Computed values

Calculations on the H interstitial in rock-salt calcia with r2SCAN with HSE06 band edges yield an E(+/−) - E_VBM of 3.64 eV and an E_CBM - E(+/−) of 1.67 eV.
With PBEsol+DMFT, we obtain for WVSTe₃ (P3m1, #156) (fixed WMoSTe₃ cell) a maximum long-time d-shell magnetic moment in the paramagnetic phase of 0.774 μ_B, a largest instantaneous d-shell moment m_inst of 2.011 μ_B and an effective mass enhancement of 1.649.
Calculations on V₆InGe (Pm3̄, #200) with r²SCAN yield a colour parameter L* of 80, a CIELAB red-green coordinate a* of -2, a b* of 1 and a C* of 2.
With r2SCAN+rVV10, we obtain for Sc4TiVNi6 (C2/m) (at 5 GPa) a N(E) within ~0.4 eV of EF of 0.732 states/eV per atom.
Calculations on the (111) Heusler Rh₂MnSi surface with r2SCAN+rVV10 yield an E_surf of 2.3 J m⁻².
As measured, ZnSe (F-43m) has a longitudinal speed of sound of 4.37 km/s, a transverse speed of sound of 2.46 km/s and a Debye temperature of 276 K (calorimetric, T→0 limit from published cryogenic heat capacities). Calculations on zinc(II) selenide (ZnSe) (Fm3̄m, #225) with r²SCAN (remark: metallic, and in good metals electrons carry most of the heat) yield a B/G of 1.98, a P-wave velocity VP of 4.62 km/s, a S-wave velocity VS of 2.54 km/s, a Debye velocity of 2.83 km/s, a Debye temperature of 317 K and a minimum phonon thermal conductivity of 0.76 W m⁻¹ K⁻¹.
With r²SCAN, we obtain for sodium zinc orthophosphate (NaZnPO₄) (P2₁/c, #14) an elastic stiffness C44 of 29.5 GPa, an elastic stiffness C55 of 23.6 GPa, an elastic stiffness C66 of 18.1 GPa, an elastic stiffness C15 of -5.3 GPa, an elastic stiffness C25 of 3.9 GPa and an elastic stiffness C35 of -0.5 GPa.
With r²SCAN, we obtain for LaTiSbO₆ (P3̄1c, #163) an in-plane (ab) hole effective mass of 12 m₀ and a c-axis hole effective mass of 6.9 m₀.
With r2SCAN+rVV10, we obtain for K₂SrHfTe₄ (P2/m, #10) a formation energy relative to the convex hull of 33 meV per atom, a cohesive energy of 3.92 eV atom⁻¹, a D_calc of 5.03 g/cm3 and a ΔHf (incl. SOC) of -1.352 eV atom⁻¹.
Calculations on PdV₄S₈ (I4̄m2, #119) with r²SCAN yield a formation energy relative to the convex hull of 61 meV per atom, a cohesive energy of 4.55 eV atom⁻¹ and a D_calc of 4.10 g/cm3.
Calculations on KLaTi₂O₆ (Imm2, #44) with LDA (remark: doubtful: it includes the strain energy of another functional's geometry) yield a formation enthalpy of -3.4 eV atom⁻¹.
Calculations on Fm-3m Au(111) on P-3m1 BaMg2Sb2(0001) with r2SCAN+rVV10 (remark: this method failed a lab check: work of separation) yield a work of separation (WoS) of 1.40 J m⁻².
With r2SCAN+DMFT at 600 K with U = 6.6 eV and a fixed double counting, we obtain for Co₂Pd₃Zn₄ (I4/mmm, #139) (u: 6.6, double counting: fixed, bands: r2scan, kelvin: 600) a spectral weight on magnetic ions normalised to the total at the poorer edge of the DMFT energy gap, assigned 0 if there is no gap or a broad band sets it of 0.00 %.
With r²SCAN, we obtain for MgHf₂O₅ (Cmcm, #63) a Bader partial charge averaged over Mg sites of 1.77 e, a Bader partial charge averaged over Hf sites of 2.70 e and a Bader partial charge averaged over O sites of -1.43 e.
With PET-OMAD-S (machine-learned potential), we obtain for CdGePAs (P1) a Voigt–Reuss–Hill shear modulus of 30.11 GPa, a modulus of elasticity (Hill average) of 78.31 GPa, a maximum zone-centre phonon frequency ω_max of the modelled cell of 359.6 1/cm, an energy difference ΔE with respect to the Cc ordered configuration of 3.357 meV per atom, a Poisson's ratio νH in the Hill approximation of 0.301 and a longitudinal sound velocity vl (polycrystalline) of 4.532 km/s.
With r²SCAN, we obtain for the (101) YTiRuSi₂ surface (I4̄m2, #119) (Ti termination above Si) a work function of 3.2 eV.